{"compound": "C2H2Cs2N10", "space_group": "P212121", "method": "r2SCAN+rVV10", "splitting of the top two valence bands [eV]": 0.00}
{"compound": "UTiNb2O10", "space_group": "Fddd", "method": "r2SCAN+SOC", "valence-band spin-splitting energy [meV]": 0.00, "linear-in-k valence-band spin-splitting parameter [eV Å]": 0.00, "CB spin splitting [meV]": 0.00, "spin-splitting coefficient α for conduction electrons [eV Å]": 0.00}
{"compound": "Zr6RuO", "space_group": "P-1", "method": "r²SCAN", "shear modulus [GPa]": 65, "elastic modulus [GPa]": 168}
{"compound": "TiS2 (titanium disulfide)", "space_group": "P63mc", "method": "optB88-vdW", "volume per atom [Å^3/atom]": 19, "experiment": "TiS2 (C2/m): volume 39.12 Å³/atom (diffraction)"}
{"compound": "AgAl3As2Se2", "space_group": "P-4m2", "system": "V(Al), Wyckoff position 2f (0.5, 0.5, 0.26), growth conditions most favorable for the defect", "method": "r2SCAN with HSE06 band edges", "defect formation energy ΔHD,q (q = +2, EF = EV) [eV]": 2.61, "defect formation energy ΔHD,q (q = +1, EF = EV) [eV]": 2.63, "defect formation energy ΔHD,q (q = 0, EF = EV) [eV]": 3.40, "defect formation energy ΔHD,q (q = -1, EF = EV) [eV]": 3.67, "defect formation energy ΔHD,q (q = -2, EF = EV) [eV]": 4.56, "defect formation energy ΔHD,q (q = -3, EF = EV) [eV]": 5.96}
{"compound": "ferberite (iron tungstate)", "method": "revTPSS", "E_f [eV per atom]": -1.7, "experiment": "formation enthalpy -1155 kJ/mol (298 K)"}
{"compound": "C10H8CdN6Se2", "space_group": "P21/c", "method": "r2SCAN+rVV10", "C44 [GPa]": 7.2, "C55 [GPa]": 3.2, "C66 [GPa]": 2.3, "C15 [GPa]": -0.8, "C25 [GPa]": 0.2, "C35 [GPa]": -1.8}
{"compound": "KAlH4P4O14(010) surface", "space_group": "P-1", "system": "terminated by a half-occupied layer of KH2, with O beneath", "method": "r2SCAN+rVV10", "E_surf [J/m²]": 0.4}